{"formula": "ordered InBr0.8I0.2", "sg": "C2/m", "xc": "WC", "remark": "doubtful", "directionally averaged hole effective mass (harmonic mean) [m_e]": 0.229}
{"formula": "ordered Mg0.5Zn0.5SiAs2", "sg": "I-4", "xc": "GLLB-SC", "directionally averaged hole effective mass (harmonic mean) [m_e]": 0.242}
{"formula": "Tl2TaSBr5", "sg": "I4mm", "xc": "DFT (r2SCAN)", "remark": "doubtful", "directionally averaged hole effective mass (harmonic mean) [m_e]": 1.360}
{"formula": "Ba2ZrSnO6", "sg": "P4/mmm", "xc": "SCAN", "directionally averaged hole effective mass (harmonic mean) [m_e]": 1.325, "Voigt–Reuss–Hill shear modulus [GPa]": 105.2, "Hill Young's modulus EH [GPa]": 260.7, "elastic tensor component C11 [GPa]": 316.8, "elastic tensor component C12 [GPa]": 90.37}
{"formula": "Li4CuBr5", "sg": "R3m", "case": "+2% [11-20] uniaxial strain, lateral dimensions fixed", "xc": "DFT (PBEsol)", "directionally averaged hole effective mass (harmonic mean) [m_e]": 1.093, "strain energy [meV atom⁻¹]": 0.994, "stress along the uniaxial loading direction (positive for tension) [GPa]": 0.764}
{"formula": "RbTl2ClBr2", "sg": "Cm", "xc": "DFT (PBEsol)", "remark": "doubtful", "directionally averaged hole effective mass (harmonic mean) [m_e]": 0.950}
{"formula": "wolframite-type InVO4", "sg": "P2/c", "case": "+0.8% biaxial strain in the (001) plane", "xc": "DFT (PBEsol)", "directionally averaged hole effective mass (harmonic mean) [m_e]": 1.165, "strain energy [meV atom⁻¹]": 1.006, "average in-plane stress (tensile positive) [GPa]": 2.091}
{"formula": "LaSc3O6", "sg": "Imm2", "xc": "SCAN", "directionally averaged hole effective mass (harmonic mean) [m_e]": 1.128}
{"formula": "KLiS", "sg": "P4/nmm", "xc": "GLLB-SC", "remark": "doubtful", "directionally averaged hole effective mass (harmonic mean) [m_e]": 1.354}
{"formula": "ordered CsYS1.5Te0.5", "sg": "P3m1", "xc": "TASK", "directionally averaged hole effective mass (harmonic mean) [m_e]": 0.559}
{"formula": "wurtzite-derived Zn2PN3", "case": "uniaxial [100] strain of +2.4%", "xc": "DFT (r2SCAN)", "directionally averaged hole effective mass (harmonic mean) [m_e]": 0.855, "strain energy [meV atom⁻¹]": 5.145, "stress along the uniaxial loading direction (positive for tension) [GPa]": 6.704}
{"formula": "ordered LiTa0.5Nb0.5FeSn", "sg": "Pmn21", "case": "superlattice with a 2 + 2 repeat", "xc": "mBJ", "remark": "doubtful", "directionally averaged hole effective mass (harmonic mean) [m_e]": 0.906}
{"formula": "BeCd2Se3", "sg": "Cc", "xc": "TASK", "directionally averaged hole effective mass (harmonic mean) [m_e]": 0.543}
{"formula": "ordered ZnTe0.25Se0.75", "sg": "R-3m", "xc": "DFT-LDA", "directionally averaged hole effective mass (harmonic mean) [m_e]": 0.323}
{"formula": "FeTeSe", "sg": "Pmn21", "xc": "mTASK", "directionally averaged hole effective mass (harmonic mean) [m_e]": 0.511}
{"formula": "ZnP2", "sg": "Pna21", "xc": "PBEsol+D3(BJ)", "directionally averaged hole effective mass (harmonic mean) [m_e]": 0.376, "Voigt–Reuss–Hill shear modulus [GPa]": 45.32, "Hill Young's modulus EH [GPa]": 115.3, "ν (Hill average)": 0.272, "polycrystalline longitudinal sound velocity [km/s]": 6.204, "lab value": "ZnP2 (P21/c): hole mass 4.27 m_e (along a, exciton reflectivity and transmission spectra); ZnP2 (P41212): shear modulus 39.3 GPa (single crystal, ultrasonic velocities)"}
{"formula": "ordered CoSbTe0.25Se0.75", "sg": "R3", "xc": "optB88-vdW+U", "directionally averaged hole effective mass (harmonic mean) [m_e]": 0.290}
{"formula": "Cd4Hg2Se2TeS3", "sg": "C2", "xc": "DFT (r2SCAN)", "directionally averaged hole effective mass (harmonic mean) [m_e]": 0.194, "highest phonon frequency at q = 0 for the cell used in the calculation [cm-1]": 268.0, "ΔH_mix relative to Cd2HgSeTe2 (Imm2) and Cd2HgSeS2 (Imm2) [meV atom⁻¹]": 18.31}
{"formula": "Ga5AlP2Sb4", "sg": "C2", "case": "-2.4% equibiaxial strain in (001), other strain components zero", "xc": "DFT (PBEsol)", "directionally averaged hole effective mass (harmonic mean) [m_e]": 0.133, "strain energy [meV atom⁻¹]": 13.96, "average in-plane stress (tensile positive) [GPa]": -3.725}
{"formula": "Cs2BaSn2Te4", "sg": "C2/m", "xc": "DFT (PBEsol)", "directionally averaged hole effective mass (harmonic mean) [m_e]": 0.572}
{"formula": "Na3TaS4", "sg": "P-43m", "xc": "SOGGA", "remark": "doubtful", "directionally averaged hole effective mass (harmonic mean) [m_e]": 4.321}
{"formula": "KInO2", "sg": "P63/mmc", "xc": "WC", "remark": "doubtful", "directionally averaged hole effective mass (harmonic mean) [m_e]": 1.664}
{"formula": "Sr2SF2", "sg": "P-3m1", "xc": "GLLB-SC", "remark": "doubtful", "directionally averaged hole effective mass (harmonic mean) [m_e]": 1.784}
{"formula": "RaGaO6I", "sg": "P312", "xc": "DFT (r2SCAN)", "directionally averaged hole effective mass (harmonic mean) [m_e]": 2.175}